First-principles data

As measured, GeSe (Pnma) has a band gap of 1.13 eV (single crystal, room-temperature absorption). HSE06 with spin-orbit coupling predicts that orthorhombic GeSe has a calculated electronic band gap of 1.33 eV.
PET-MAD-S 1.6 (machine-learned potential) gives vacancy-ordered double perovskite Cs₂TeI₆ a volume of 46.2 Å3/atom.